According to EAM (force field), tetragonal Ta4Mo3 (No. 107) has a V/N of 16.9 Å³/atom. According to r2SCAN, triclinic VWIr3 (No. 2) has a V/N of 14.3 Å³/atom. According to r2SCAN, anatase TiO2 (I41/amd) has a V/N of 11.5 Å³/atom. Experiment gives it a volume of 11.36 Å³/atom (diffraction). According to r2SCAN, monoclinic BaBi2Mo4O16 (No. 15) has a V/N of 14.6 Å³/atom. According to r2SCAN, CSi3 (Cm) has a V/N of 14.5 Å³/atom. According to PET-MAD-S 1.6 (machine-learned potential), cubic BaTiO3 (Pm-3m) (-2.4% biaxial strain in the (001) plane) has a V/N of 12.3 Å³/atom. Measurements on unstrained BaTiO3 (Pm-3m) find a volume of 12.86 Å³/atom (diffraction). At the r2SCAN level, tetragonal HfFe4Al8 (No. 139) (under 5 GPa) shows a V/N of 13.5 Å³/atom. According to PET-OMat-S (machine-learned potential), trigonal ZrMoN2 (No. 156) has a V/N of 11.1 Å³/atom. According to r2SCAN, hexagonal lithium peroxide (No. 174) has a V/N of 8.1 Å³/atom. As measured, Li2O2 (P63/mmc) has a volume of 8.37 Å³/atom (diffraction). According to CHGNet 0.3.0 (machine-learned potential), tetragonal lanthanum vanadate (No. 141) (biaxial ε∥ = +1.5%, (001) plane) has a V/N of 15.9 Å³/atom. Experimentally, unstrained LaVO4 (P21/c) has a volume of 13.90 Å³/atom (293 K, diffraction). According to r2SCAN, orthorhombic ScHfIr (No. 62) has a V/N of 20.0 Å³/atom. At the rigid-ion Morse (force field) level, LiNbO3-type ZnSnO3 (R3c) (+1% biaxial strain in the (11-20) plane) shows a V/N of 11.2 Å³/atom. At the r2SCAN level, DyMoB4 (Pbam) shows a V/N of 10.5 Å³/atom. According to PBEsol, φ-AgIn2 (I4/mcm) has a V/N of 21.8 Å³/atom. When it is measured, the volume is 22.17 Å³/atom (diffraction). According to r2SCAN, tetragonal LaPdIn3 (No. 107) has a V/N of 24.9 Å³/atom. At the r2SCAN level, Y2Pt3AgSi4 (P-4m2) shows a V/N of 17.4 Å³/atom. At the r2SCAN+rVV10 level, monoclinic GaPaCl5 (No. 15) shows a V/N of 31.5 Å³/atom. According to r2SCAN, orthorhombic Ba3Mg2Sn9 (No. 71) has a V/N of 31.4 Å³/atom. According to r2SCAN, IrGa2Si2 (C2/m) has a V/N of 15.8 Å³/atom. According to PBE+U, orthorhombic YFeO3 (Pnma) has a V/N of 11.6 Å³/atom. Experiment gives YFeO3 (Pnma) a volume of 11.19 Å³/atom (diffraction). According to r2SCAN, tetragonal Sr2CuF6 (No. 139) has a V/N of 13.4 Å³/atom. When Sr2CuF6 (Cmce) is measured, the volume is 14.88 Å³/atom (diffraction). At the r2SCAN level, hexagonal DyAgGe (No. 189) shows a V/N of 20.5 Å³/atom. As measured, it has a volume of 20.48 Å³/atom (diffraction). According to PBEsol, tetragonal Al4P3Bi (No. 121) has a V/N of 22.8 Å³/atom. At the Stillinger-Weber (force field) level, Hg4Zn2S3Te3 (P3m1) (at 3 GPa) shows a V/N of 26.1 Å³/atom. At the MACE-MPA-0 (machine-learned potential) level, tetragonal ZrCrAl6 (No. 123) shows a V/N of 15.9 Å³/atom. According to PBEsol, trigonal AgLi2LaP2 (No. 164) (uniaxial [0001] strain of -1.5%) has a V/N of 17.3 Å³/atom. At the LDA level, In2HfC (P63/mmc) shows a V/N of 17.5 Å³/atom. At the MACE-MPA-0 (machine-learned potential) level, eta-AuSn4 (Ccce) (+1.6% biaxial strain in the (001) plane) shows a V/N of 26.6 Å³/atom. As measured, unstrained AuSn4 (Aea2) has a volume of 24.84 Å³/atom (diffraction). At the EAM (force field) level, Pt2CuAl3 (P-3m1) shows a V/N of 14.5 Å³/atom. According to r2SCAN, Li3PmBi2 (P-3m1) has a V/N of 23.5 Å³/atom. According to r2SCAN, monoclinic Y4In (No. 12) has a V/N of 30.0 Å³/atom. At the r2SCAN+D3(BJ) level, Ca2Rh3Mg (R-3m) shows a V/N of 18.1 Å³/atom.